compound; space group; theory; calculated band gap [eV]; measured
AlGa₂N₃; Cmc2₁; DD-RSH-CAM with spin-orbit coupling; 4.6; AlGa2N3 (alloy, P63mc): band gap = 4.09 eV (film, photoluminescence peak)